DFT results

With a hydrogen-like model (on r2SCAN's band mass), we obtain for interstitial H (Hᵢ) in ScWN₃ (scandium tungsten nitride) in R3c (remark: a hydrogen-like estimate) a donor ionization energy of 0.00 eV and an energy separation between the deepest defect level and the nearest band edge of 0.00 eV.
With r2SCAN meta-GGA, we obtain for Au₄InP₁₀ (gold indium phosphide) in R3m a volume-normalised absorption cross-section of a small spherical particle in water over 400–700 nm of 5.7 μm²/μm³ and a volume-normalised absorption cross-section of a small spherical particle in water over 700–1350 nm of 2.3 μm²/μm³.
With r2SCAN meta-GGA, we obtain for B1 In3 P4 in P4̄m2 a hole effective mass (harmonic mean over directions) of 0.180 m_e.
Calculations on the Ba-Au compound BaAu₅ in P6/mmm with r2SCAN meta-GGA yield a mean Bader charge on barium atoms of 1.42 e and a mean Bader charge on gold atoms of -0.28 e.
Calculations on the (110) facet of Cu₂ScO₄ (copper scandium oxide) in C2/c (outermost layer half a layer of Cu, subsurface ScO) with r2SCAN meta-GGA yield an E_vac − EF of 5.82 eV.
With r2SCAN+rVV10, we obtain for ordered LaSb₀.₂₅As₀.₅P₀.₂₅ in P2/m a worst-axis resistivity scaling figure of merit ρ0 × λ of 625 ×10⁻¹⁶ Ω m².
Calculations on Ge on Mg's site in Mg2GeO4 in Fd-3m (in the growth that favours it most) with r2SCAN with HSE06 band edges (remark: further charges may be stable) yield an E_f(q = +2, EF = E_VBM) of -5.25 eV, an E_f(q = +1, EF = E_VBM) of -1.14 eV and an E_f(q = 0, EF = E_VBM) of 2.73 eV.
With r2SCAN meta-GGA, we obtain for BiPO4 in P21/m (at 300 K) a κ_lat of 3.3 W m⁻¹ K⁻¹, a κ_lat without phonon-isotope scattering of 3.3 W m⁻¹ K⁻¹, a phonon thermal conductivity for a grain size of 100 nm of 2.5 W m⁻¹ K⁻¹, a thermal diffusivity due to phonons of 1.6 mm²/s, an isochoric heat capacity per unit volume of 2.11 MJ/(m³ K) and a heat-capacity-weighted mean anharmonic linewidth relative to frequency (%) of 3.2.
With r2SCAN meta-GGA, we obtain for Rb2MnF5 in P4/mmm a ρ_calc of 3.51 g/cm^3 and an energy relative to the most stable decomposition products of -13 meV per atom.
With r2SCAN meta-GGA, we obtain for the Ti-Rh-Ir compound TiRh₆Ir in Fm3̄m an average Bader volume of Ti of 8.9 Å^3, an average Bader volume of Rh of 14.4 Å^3 and an average Bader volume of Ir of 15.4 Å^3.
Calculations on P2₁/c arsenic triselenide (010) on top of P4₂/ncm gold(I) bromide (001) with r2SCAN+rVV10 yield an interface separation energy of 0.24 J m-2, a smallest cross-interface atomic separation of 3.50 Å and an interface dipole of 0.04 eV.
Calculations on electrons in TlTmS2 in R-3m with r2SCAN + spin-orbit coupling yield a Seebeck coefficient (1e+18 cm⁻³ doping, 900 K) of -726 μV K⁻¹, a Seebeck coefficient (1e+19 cm⁻³ doping, 900 K) of -528 μV K⁻¹, a Seebeck coefficient (1e+20 cm⁻³ doping, 900 K) of -331 μV K⁻¹ and a Seebeck coefficient (1e+21 cm⁻³ doping, 900 K) of -147 μV K⁻¹.
Calculations on monoclinic calcium pyroniobate with r2SCAN meta-GGA yield a vibrational frequency with the highest IR intensity of 185 cm^-1, an intensity of the strongest IR band of 1228 km/mol, a total infrared absorption intensity of 15161 km/mol and an ωLO,max of 889 cm^-1.
Calculations on ordered NiPSe₁.₅S₁.₅ in P1 (absolute temperature 300 K) with r2SCAN+rVV10 yield a third-order anharmonic force in classically sampled thermal configurations as a percent of the harmonic force of 16, a percentage contribution of four-phonon processes to the scattering of heat-carrying phonons of 4 and a percentage contribution of tunneling to thermal conductivity of 1.
With r2SCAN+U, we obtain for AgCo3(HPO4)2(PO4) in C2/c an electron effective mass along c of 36 m_e.
Calculations on NbNiC (niobium nickel carbide) in P4/mmm (double counting: fixed, bands: pbesol, kelvin: 600) with PBEsol+DMFT at 600 K with a fixed double counting, paramagnetic yield a charge gap of the paramagnetic DMFT solution of 0.0 eV, a DMFT mass enhancement 1/Z of 1.61, a Sommerfeld coefficient γ per formula unit from DMFT of 6.3 mJ/(mol K²), a largest long-lived local moment of the paramagnet along a single axis from dynamical mean-field theory of 0.46 Bohr magnetons and a maximum root-mean-square z component of the instantaneous local moment in DMFT of 1.67 Bohr magnetons.
Calculations on the Gd-Fe compound GdFe₂ in Fd3̄m with r2SCAN meta-GGA yield an electronic DOS in a window of about ±0.4 eV centered on the Fermi energy of 0.806 states/eV per atom, a spin polarization near EF of -58.03 % and a max. atomic spin moment ms of 6.514 Bohr magnetons.
With r2SCAN meta-GGA, we obtain for the (103̄) facet of Ca-Rh compound Ca₁₃Rh₂ in P1̄ (outermost layer Ca (out of Ca₁₃Rh₂), subsurface Ca₁₂Rh₂ (out of Ca₁₃Rh₂) and Ca₁₃Rh₂) a mean of the two principal surface stresses (tension positive) of 0.3 N/m.
With r2SCAN with HSE06's shift, we obtain for amorphous Hf54Si27Zr19 oxide (remark: a learned potential made the glass) a calculated Tauc-plot optical bandgap of 5.44 eV and a refractive index n at λ = 633 nm of 1.942.
With HSEsol, we obtain for cubic antimony(III) oxide a calculated Eg (direct) of 4.34 eV. Experiment gives Sb2O3 (Pccn) an optical gap of 3.32 eV (taking the transition as direct, at an unstated temperature, by diffuse reflectance, on a powder).
With r2SCAN meta-GGA, we obtain for the Li-Ru-Pd-Ga compound Li₄RuPdGa₂ in P4̄m2 a DOS at the Fermi level of 0.30 per eV per atom.
Calculations on W₅B₂₁ (tungsten boride) in P6₃/m with B3LYP (remark: perhaps far from converged in the k-mesh; in the model cell's axes, which needn't be the real crystal's) yield an elastic stiffness constant C11 of 629 GPa, an elastic stiffness constant C12 of 102 GPa, an elastic stiffness constant C13 of 138 GPa, an elastic stiffness constant C33 of 543 GPa, an elastic stiffness constant C44 of 252 GPa and an elastic stiffness constant C66 of 263 GPa.
Calculations on BaCoV₂O₈ (barium cobalt vanadium oxide) in P3̄ (absolute temperature 600 K) with r2SCAN+U yield an intragranular κ_lat along the a axis (grain size 100 nm) of 1.7 W m⁻¹ K⁻¹, a lattice contribution to the thermal conductivity along b within one grain of size 100 nm of 1.7 W m⁻¹ K⁻¹ and a lattice contribution to the thermal conductivity along c within one grain of size 100 nm of 1.1 W m⁻¹ K⁻¹.
Calculations on a 2D form of HfSn₂S₆ (hafnium tin sulfide) (biaxial in-plane strain ε = +1.2%) with DFT (PBEsol) yield a hole effective mass (harmonic mean over directions) of 0.371 m_e, a strain energy of 2.895 meV per atom and an average in-plane stress (tensile positive) of 1.012 N/m.